With PET-OMAD-S (machine-learned potential), we obtain for Heusler NbRu2Al (remark: without LO-TO splitting) a highest phonon wavenumber at q = 0 (without LO–TO splitting) of 306 cm^-1.
Calculations on Pt3Ni3GeSi2 in Pm with MACE-MPA-0 (machine-learned potential) (remark: without LO-TO splitting) yield a highest phonon wavenumber at q = 0 (without LO–TO splitting) of 385 cm^-1.
Calculations on aurostibite (gold diantimonide) (pressure: 2 GPa) with PBEsol (remark: without LO-TO splitting) yield a highest phonon wavenumber at q = 0 (without LO–TO splitting) of 168 cm^-1.
With PBEsol, we obtain for AlB2-type MgB2 in P6/mmm (at 10 GPa) (remark: without LO-TO splitting) a highest phonon wavenumber at q = 0 (without LO–TO splitting) of 719 cm^-1.
With PBE, we obtain for Sr2ZrPbO6 in P4/mmm (remark: without LO-TO splitting) a highest phonon wavenumber at q = 0 (without LO–TO splitting) of 743 cm^-1.
With PBEsol, we obtain for rock-salt zirconium monoboride in Fm-3m (remark: without LO-TO splitting) a highest phonon wavenumber at q = 0 (without LO–TO splitting) of 448 cm^-1.
Calculations on antifluorite lithium selenide with PET-OMAD-S (machine-learned potential) (remark: without LO-TO splitting) yield a highest phonon wavenumber at q = 0 (without LO–TO splitting) of 343 cm^-1.
With r2SCAN, we obtain for NaMgP in P4/nmm (remark: without LO-TO splitting) a highest phonon wavenumber at q = 0 (without LO–TO splitting) of 365 cm^-1.
Calculations on RaAg2S2 in P-3m1 with r2SCAN (remark: without LO-TO splitting) yield a highest phonon wavenumber at q = 0 (without LO–TO splitting) of 257 cm^-1.
Calculations on NaLiB2C2N2H6 in P-3m1 with HSE06 (remark: without LO-TO splitting) yield a highest phonon wavenumber at q = 0 (without LO–TO splitting) of 2536 cm^-1.
With r2SCAN, we obtain for bismite (bismuth(III) oxide) (remark: without LO-TO splitting) a highest phonon wavenumber at q = 0 (without LO–TO splitting) of 543 cm^-1.
Calculations on InBP2 in P-4m2 with PBEsol (remark: without LO-TO splitting) yield a highest phonon wavenumber at q = 0 (without LO–TO splitting) of 637 cm^-1.
With PBEsol, we obtain for sphalerite (zinc sulphide) (+1.5% biaxial strain parallel to (001)) (remark: without LO-TO splitting) a highest phonon wavenumber at q = 0 (without LO–TO splitting) of 275 cm^-1. Experiment gives unstrained ZnS (F-43m) a highest zone-centre phonon of 278 cm⁻¹ (at 16 K, by Raman scattering).
Calculations on HgAl2S4 in Fd-3m with SevenNet-0+D3(BJ) (machine-learned potential) (remark: without LO-TO splitting) yield a highest phonon wavenumber at q = 0 (without LO–TO splitting) of 416 cm^-1.
With r2SCAN, we obtain for AgNiSn2 in P-3m1 (remark: without LO-TO splitting) a highest phonon wavenumber at q = 0 (without LO–TO splitting) of 206 cm^-1.
Calculations on ZrN in Fm-3m (on the lattice of ZrC) with LDA (remark: without LO-TO splitting) yield a highest phonon wavenumber at q = 0 (without LO–TO splitting) of 438 cm^-1.